Computed values

Formula	Symmetry	Case	Method	Average volume per atom [Å3/atom]	measured
AuPt2Mn	P4/mmm	-	r²SCAN	15.6	-
BiXeF9	P-1	-	r2SCAN+rVV10	15.0	-
K2Th(BO3)2	R-3m	-	r²SCAN	14.7	-
AlCdI4	P-1	-	r2SCAN+rVV10	38.8	-
r-BN	-	uniaxial strain ε = -1.5% along [11-20]	rev-vdW-DF2	8.7	unstrained BN (F-43m): volume 5.91 Å³/atom (diffraction)
TaNbPb	P4/nmm	-	r²SCAN	21.3	-
ordered Ge0.25Si0.75	P-4m2	-	r2SCAN+rVV10	20.6	-
ordered Mg0.25Cd0.75S0.5Se0.5	R3m	-1% equibiaxial strain in (0001)	r²SCAN	20.7	-
Rh3In2Sb	Cmcm	-	r²SCAN	19.1	-
CuGe4S2Se3	R3m	-	PET-OMAD-S (machine-learned potential)	19.3	-
IrZrSr2O6	I4/m	-	r²SCAN	13.1	-
Zn3Mg3S4Te2	P3m1	-	PBEsol	23.8	-
W8ScBa7O32	P1	-	B3LYP	17.2	-
NpK2CsCl6	P2_1/c	-	r2SCAN+U	35.8	-
MnPdCoFe3	P3m1	-	PBEsol	11.9	-
BiScS2	C2/c	-	r²SCAN	24.8	-
AgCoHf4	F-43m	-	r²SCAN	19.2	-
ordered W0.5Mo0.5Se1.75S0.25	P1	-	r2SCAN+rVV10	20.4	-
ordered HgS0.5Se0.25Te0.25	C2/m	-	LDA	22.2	-
Ge3Se	Cmcm	-	PBEsol	19.9	-
AlCo7	Fm-3m	+0.75% equibiaxial strain in (001)	MEAM (force field)	12.0	-
Zn3V	P4/mmm	-	r²SCAN	13.9	Zn3V (Pm-3m): volume 14.24 Å³/atom (diffraction)
CrH2F2	C2/m	-	r2SCAN+U+rVV10	11.9	-
CoNi8	I4/mmm	-	r²SCAN	10.5	-